DFT results

With DFT-PBEsol, we obtain for MgZnSe2 (P3m1) (-1.5% biaxial strain in the (0001) plane) a directionally averaged hole effective mass (harmonic mean) of 0.338 m₀, a Hill-averaged shear modulus GH of 18.81 GPa, a polycrystalline Young's modulus (Hill) of 51.05 GPa, a C11 of 87.30 GPa and a C12 of 48.11 GPa.
Calculations on orthorhombic Zn₂Al₃Sb₃Se₂ (Imm2, no. 44) with a calculation of effective masses (r2SCAN on HSE06's structure, without spin-orbit coupling) yield an avg. mh* of 0.30 m₀, a conduction-band density of states effective mass of 0.13 m₀, an electron effective mass in the lightest direction of 0.13 m₀, a largest principal value of the conduction-band effective mass tensor of 0.15 m₀, a vertical energy gap from the conduction band edge to the next band up of 0.84 eV and a hole density-of-states effective mass of 0.74 m₀.
With DFT-PBEsol, we obtain for SnSi7 (I-42m) a calculated bandgap energy of 0.33 eV.
With DFT-PBE, we obtain for T2-MgAl₂C₂ (10-11) (P-3m1, no. 164) (thickness t = 5.2 Å) an E_vac − E_VBM of 3.63 eV.
With DFT-PBEsol, we obtain for HfWN2 (P-6m2) (remark: doubtful) a ρ(300 K) of 34.8 micro-ohm cm.
Calculations on orthorhombic NaCuSe₂ (Pnnm, no. 58) with DFT-HSE06 yield a calculated bandgap energy of 0.93 eV.
Calculations on hexagonal NbPt (P6₃/mmc, no. 194) with r2SCAN+SOC yield an average volume per atom of 18.9 Å3/atom.
Calculations on tetragonal Ga₂TeSe₂ (I4₁md, no. 109) with GW (G0W0@r2SCAN) yield a calculated bandgap energy of 3.01 eV.
With DFT-r2SCAN, we obtain for tetragonal Fe₂IrSi (P4/nmm, no. 129) a formation energy of -0.40 eV/atom.
With DFT-r2SCAN, we obtain for tetragonal CuGaSnS₄ (I-4, no. 82) a modulus of elasticity in shear of 26 GPa and an elastic modulus (E) of 65 GPa.
Calculations on rhombohedral TlSmSe₂ (R-3m, no. 166) with DD-RSH-CAM (remark: 4f levels left out) yield a calculated excess of the smallest direct bandgap over the fundamental bandgap at the DD-RSH-CAM level of 0.83 eV.
Calculations on Ag-doped SnSe (10^19.6 cm⁻³) grown at 500 °C with an anion share of 1 with r2SCAN yield a log10 of the free hole concentration p in cm⁻³ of 20.05, an acceptor energy level of 0.000865 eV, a log10 of the compensating charge concentration in cm⁻³ of 14.87 and a thermodynamic supersaturation of -0.0272 eV.
Calculations on orthorhombic Rb₃AlP₂ (Ibam, no. 72) with DFT-r2SCAN yield a crystal density of 2.99 g/cc and a cohesive energy (E_coh) of 2.69 eV/atom.
Calculations on Co3TeO6 (R3) with r2SCAN+U (remark: the magnetic order is undecided) yield a total magnetic moment per atom of 0.00 μB/atom.
Calculations on ScInN2 (P4/nmm) with rVV10 (remark: doubtful: it includes the strain energy of another functional's geometry) yield a formation energy of -0.87 eV/atom.
With r2SCAN+U, we obtain for rhombohedral RhMoF₆ (R-3, no. 148) a formation energy of -2.30 eV/atom.
Calculations on hexagonal YbGaAl (P6₃mc, no. 186) with DFT-r2SCAN yield a crystal density of 7.31 g/cc, a cohesive energy (E_coh) of 3.39 eV/atom and a density of states at the Fermi level of 0.487 per eV per atom.
Calculations on L12 MgAg3 (Pm-3m) with WC yield an average volume per atom of 17.3 Å3/atom. As measured, it has a volume of 17.34 Å³/atom (diffraction).
With DFT-PBEsol, we obtain for zinc-blende ZnSe (F-43m, no. 216) (ε_biax = +0.5% in the (001) plane) (remark: doubtful) a static dielectric constant of 10.4. Experiment gives unstrained ZnSe (F-43m) a static permittivity of 9.1 (clamped).
Calculations on rock-salt chromium(II) sulfide with DFT-r2SCAN yield a crystal density of 4.33 g/cc, a cohesive energy (E_coh) of 4.11 eV/atom and a density of states at the Fermi level of 0.375 per eV per atom. When CrS (phase not stated) is measured, the density is 3.97 g/cm³ (powder) and the cohesive energy is 824 kJ/mol (heats of formation).
With GLLB-SC, we obtain for monoclinic Li₂AsPS₆ (Cm, no. 8) (ε_biax = +3% in the (100) plane) (remark: doubtful) a directionally averaged hole effective mass (harmonic mean) of 1.194 m₀.
With DFT-r2SCAN, we obtain for TiN (Pm-3m) a formation energy of -0.84 eV/atom. When TiN (Fm-3m) is measured, the formation enthalpy is -337.86 kJ/mol (298 K).
With MACE-MPA-0 (machine-learned potential), we obtain for tetragonal RuGe₂ (I4/mmm, no. 139) a minimum optical phonon frequency ω_min at the Γ point (imaginary modes negative) of 122.7 cm^-1.
With DFT-r2SCAN, we obtain for rhombohedral Ra₂NiCoO₆ (R-3m, no. 166) a crystal density of 8.33 g/cc, an energy above the convex hull of competing phases of 112 meV atom⁻¹, a cohesive energy (E_coh) of 4.77 eV/atom and a density of states at the Fermi level of 0.12 per eV per atom.